When Zn2Si5O12 [P1] is calculated with r2SCAN meta-GGA, the theoretical minimum vertical gap between the valence and conduction bands is 5.00 eV.

When NbBeSi [P4/nmm] is calculated with r2SCAN meta-GGA, the shear modulus of elasticity is 104 GPa and the modulus of elasticity is 259 GPa.

When WO2Br2 [Cc, #9] is calculated with r2SCAN+D4, the magnetic moment is 0.00 μB/atom.

When Cu3HgO6H6Cl2 [R-3m, #166] is calculated with r2SCAN meta-GGA, the heat of formation is -0.87 eV per atom.

We ran HSE06 hybrid DFT on LaLiGeS4 [Ama2, #40] and found that its theoretical energy band gap is 3.10 eV.

We ran r2SCAN+rVV10 on CdRbAs [P-6m2, #187] and found that its heat of formation is -0.50 eV per atom.

We ran self-consistent phonons (a learned potential corrected by r2SCAN, on DFT's structure as the potential relaxed it when warm) on Cs2Ra2SnTe [P21/m] (temperature: 600) and found that its lowest static mode wavenumber in the superlattice at 600 K from SCPH using an r2SCAN-corrected machine-learned force field is 12 1/cm, its static-limit frequency of the lowest-lying mode that doubles the unit cell, from SCPH at 600 K with a machine-learned potential corrected to the r2SCAN level is 12 1/cm, its static frequency of the lowest-lying zone-centre optic mode at 600 K by SCPH with an interatomic potential corrected to the r2SCAN level is 24 1/cm, its lowest optical phonon frequency at q = 0 in the static limit, if the mode is polar, at 600 K from SCPH with a machine-learned potential corrected to r2SCAN is 24 1/cm, its anharmonicity score σ^A at 600 K from SCPH using an r2SCAN-corrected MLIP is 0.43 and its F_vib(600 K, SCPH, r2SCAN-corrected MLIP) is -324.9 meV atom⁻¹.

We ran r2SCAN meta-GGA on TiTaMo2 [Fm-3m] and found that its volume is 16.2 Å³ per atom.

We ran LAK on Cs2P3 [Fmmm] and found that its heat of formation is -0.62 eV per atom.

We ran r2SCAN meta-GGA on MgNaPS4 [I-4, #82] and found that its theoretical minimum vertical gap between the valence and conduction bands is 2.58 eV.

We ran r2SCAN meta-GGA on Ac2C2Te [C2/m, #12] and found that its heat of formation is -0.93 eV per atom.

Experimentally, LiF (Fm-3m) has a volume of 8.17 Å³/atom (diffraction). We ran r2SCAN meta-GGA on LiF [P63/mmc, #194] and found that its volume is 9.3 Å³ per atom.

When SnCa3Se4 [Pm-3m, #221] is calculated with r2SCAN+rVV10, the magnetic moment is 0.00 μB/atom.

We ran r2SCAN+rVV10 on NaH4BO4 [P2] and found that its magnetic moment is 0.00 μB/atom.

When B4O5Cl2(001) surface [C2, #5] is calculated with band alignment in G0W0 (on r2SCAN's bands), the surface ionization energy (G0W0) is 10.32 eV and the electron affinity χ of the lowest-energy surface from G_0W_0 is 0.80 eV.

We ran DFT (PBEsol) on InTi3Ge [Pm-3m, #221] and found that its Poisson's ratio from the Hill-averaged bulk and shear moduli is 0.309.

When NaB2AsO6 [Fdd2, #43] is calculated with r2SCAN meta-GGA, the density is 3.35 g/cm3, the energy above the convex hull of competing phases is 101 meV atom⁻¹ and the crystal binding energy relative to isolated atoms is 5.35 eV per atom.

When Al4Ba3Ge4 [P-6m2, #187] is calculated with r2SCAN meta-GGA, the magnetic moment is 0.00 μB/atom.

We ran r2SCAN meta-GGA on GaZn2NaO4 [I-42m, #121] and found that its heat of formation is -1.81 eV per atom.

We ran PET-OMAD-S (machine-learned potential) on WHfCN [P3m1, #156] and found that its wavenumber of the lowest-lying optical phonon at the Brillouin zone centre (negative if imaginary) is 124.0 1/cm.

When ordered SnTe0.75Se0.25 [Pm-3m, #221] is calculated with HSE06 hybrid DFT (remark: doubtful: the step to a band edge, which was taken from another method's bands, may not hold here), the theoretical energy band gap is 0.00 eV.

We ran r2SCAN meta-GGA on TbCd [Pm-3m] (remark: 4f moments left out) and found that its magnetic moment is 0.00 μB/atom.

We ran r2SCAN+rVV10 on PtCs2 [P63/mmc, #194] and found that its bulk modulus B is 20 GPa.

We ran DFT-LDA on the (010) surface of In2AlAs2Sb [Imm2] (8.6 Å film) and found that its conduction band minimum below the vacuum level is 4.23 eV.